Simulation summary

compound, symmetry, case, functional, result, measured
NiVNb2, Ama2, +1.6% uniaxial deformation along [010], HSEsol+SOC, calculated E_gap 0.00 eV, -
Al2Ca2S2Se3, P-3m1, -, LDA, calculated E_gap 1.08 eV, -
SnBe2SiAs4, I-4, -, harmonic phonons in HSE06 (as a correction to r2SCAN's), HSE06 rms displacement of Sn along one axis at 298 K 0.0829 Å; centroid of the Sn partial vibrational density of states (VDOS) in HSE06 148 cm-1, -
LuTaO4, Cmc21, -, r2SCAN, V/N 13.1 A^3/atom, LuTaO4 (P2/c): volume 11.92 Å³/atom (diffraction)
Cu4HfSc2Ge4, Immm, -, r2SCAN, average interband dielectric loss factor ε″ over the 800–2500 nm band 25, -
CuPt, Pmmn, -, r2SCAN, formation energy from the elements -0.12 eV/atom, -
CdZr5, P4/mmm, -, HSE06, calculated E_gap 0.00 eV, -
La5Sr, P4/mmm, -, r2SCAN, La 5d orbital occupancy per atom 2.3; La 5d-band center vs. EF (occupied states) -0.97 eV; La 4f orbital occupancy per atom 0.1; La 4f-band center vs. EF (occupied states) -0.70 eV, -